First-principles data

| Compound | Symmetry | Case | Functional | Remark | Result | experiment |
|---|---|---|---|---|---|---|
| Li2GaAlSi2 | P-4m2 | - | HSE06 hybrid DFT | - | magnetic moment per atom 0.00 Bohr magnetons per atom | - |
| beta-GaS | - | - | PBEsol, with HSE06's band energies | - | relative contribution of acoustic phonons to the resistivity for conduction electrons, to the nearest 5 per cent 10 %; μn (basal plane) 100 cm²/(V s) | - |
| CaClF3 | Amm2 | - | r2SCAN meta-GGA | - | volume 17.2 Å³/atom | - |
| ordered Zr0.5Ti0.5Se2 | P2/c | - | r2SCAN+rVV10 | - | E_form -1.41 eV atom⁻¹ | - |
| LaLu5Ru2Rh2 | P4/mmm | element: La | PBEsol, harmonic | - | minimum PBEsol ω_opt at Γ (< 0 if imaginary) 31 cm-1; ω_max(Γ) (PBEsol, no NAC) 172 cm-1; lowest cell-doubling zone-boundary phonon frequency from PBEsol (imaginary frequencies given as negative) -40 cm-1; PBEsol frequency of the most unstable phonon mode (negative, or 0 if no mode is unstable) -40 cm-1; maximum lattice vibrational frequency at the PBEsol level 176 cm-1 | - |
| Ag2ZnI4 | Fd-3m | - | r2SCAN meta-GGA | - | calculated band gap 1.59 eV | - |
| ScY2GaN4 | R-3m | - | DFT-LDA | - | volume 12.0 Å³/atom | - |
| Na3P11 | Pbcn | - | r2SCAN meta-GGA | - | magnetic moment per atom 0.00 Bohr magnetons per atom | - |
| Ni3CuIn2 | P-6m2 | on the lattice of Ni3AgIn2 | DFT (PBE) | - | DOS within ~0.2 eV of EF 0.594 states/eV per atom | - |
| Mo3AlSi5 | C2 | - | r2SCAN meta-GGA | - | spin polarization P of the electric current (P < 0 for minority spin) 0.0 %; ωp,min over all directions 1.70 eV; max. eigenvalue of the ωp tensor 3.65 eV; resistivity × mean free path (ρλ) 29.8 10⁻¹⁶ Ω m²; ρλ along the best axis 14.5 10⁻¹⁶ Ω m²; resistivity–mean free path product along the least favorable axis 66.1 10⁻¹⁶ Ω m² | - |
| SrIBrF | C2/m | - | r2SCAN meta-GGA | - | volume 28.9 Å³/atom | - |
| TiCuGa | P6_3/mmc | no spin | r2SCAN meta-GGA | - | density 7.02 g cm⁻³; crystal binding energy relative to isolated atoms 4.17 eV atom⁻¹; DOS at the Fermi level 0.95 per eV per atom | - |
| CuMgPdSn | F-43m | - | DFT-LDA | - | DOS within ~0.2 eV of EF 0.240 states/eV per atom; mean carrier speed at the Fermi energy 11.24 10⁵ m/s; Voigt–Reuss–Hill shear modulus 31.72 GPa; Young's modulus (Voigt–Reuss–Hill average) 87.55 GPa; C11 134.4 GPa; C12 115.0 GPa | - |
| ordered In0.25Al0.75P | P2_1 | - | r2SCANh | - | calculated band gap 2.60 eV | - |
| PtMnFeO4 | Imma | - | PBE+U | - | cell length a 6.033 Å; b-axis lattice constant 6.290 Å; unit cell dimension c 9.044 Å | - |
| ordered Sr0.5Ca0.5Ga4 | Cmmm | - | DFT (PBE) | - | E_form -0.38 eV atom⁻¹ | - |
| brownmillerite Sr2Fe2O5 | Ima2 | - | r2SCAN+U | - | density 4.98 g cm⁻³; energy above the convex hull of competing phases -22 meV atom⁻¹ | - |
| Sn2GeSi | P3m1 | - | PBE+D3 | doubtful: it includes the strain energy of another functional's geometry | E_form 0.14 eV atom⁻¹ | - |
| ThHf2W2Al18 | Fd-3m | - | r2SCAN meta-GGA | - | flat-surface absorptance averaged over the solar spectrum 37 %; quasi-static Q_LSPR (−ε1/ε2) at 555 nm 0.00; R(555 nm) 57 %; light transmittance τv of a layer of thickness 10 nm under daylight illumination 16 %; polarization-dependent reflectance difference (555 nm) 0 points; intermediate principal plasma energy normalized to the largest 1 | - |
| LiCrO3F | P6_3mc | - | HSE06 hybrid DFT | - | calculated Eg (direct) 3.94 eV | - |
| skippenite (Bi2Se2Te) | - | isolated sheet, 3 layers | r2SCAN+D3(BJ) | - | cleavage energy 0.33 J/m^2 | - |
| Tl2SrO2 | R-3m | - | r2SCAN meta-GGA | - | εs 19.8 | - |
| AgMo | P4/nmm | - | r2SCAN meta-GGA | - | calculated band gap 0.00 eV | - |
| KCuTe | P4/nmm | - | DFT-LDA | - | wavenumber of the lowest-lying optical phonon at the Brillouin zone centre (negative if imaginary) -47.12 cm-1 | - |
| TiW2Ni2Ir5 | Amm2 | - | r2SCAN meta-GGA | - | density 17.79 g cm⁻³; crystal binding energy relative to isolated atoms 6.93 eV atom⁻¹; DOS at the Fermi level 0.63 per eV per atom | - |
| zinc-blende BeS | F-43m | - | DFT (PBEsol) | - | Voigt–Reuss–Hill shear modulus 66.27 GPa; Young's modulus (Voigt–Reuss–Hill average) 162.1 GPa; C11 160.7 GPa; C12 66.07 GPa; C44 83.05 GPa | - |
| LiMo4S8 | R3m | - | r2SCAN meta-GGA | - | density 4.52 g cm⁻³; energy above the convex hull of competing phases 60 meV atom⁻¹; crystal binding energy relative to isolated atoms 4.64 eV atom⁻¹; DOS at the Fermi level 0.41 per eV per atom | - |
| CdSe | P6_3/mmc | - | DFT-LDA | doubtful: it includes the strain energy of another functional's geometry | E_form -0.40 eV atom⁻¹ | CdSe (P63mc): formation enthalpy = -143 kJ/mol (298 K, experimental value quoted from handbooks) |
| GdRh3Si2 | P6/mmm | - | DFT (PBE) | - | magnetic moment per atom 1.17 Bohr magnetons per atom | - |
| LiAg2IrF6 | R-3 | - | r2SCAN meta-GGA | - | magnetic moment per atom 0.00 Bohr magnetons per atom | - |
| Tl2HgTiTe4 | I-42m | - | HSE06 hybrid DFT | - | calculated Eg (direct) 1.57 eV | - |
| KMnAs | P4/nmm | - | r2SCAN+rVV10 | - | energy separation to the next band at the valence band maximum 0.00 eV; smallest splitting between the lowest and next conduction bands near the conduction band minimum 0.00 eV; closest approach in energy of the top valence band to the next lower band around the VBM 0.00 eV | - |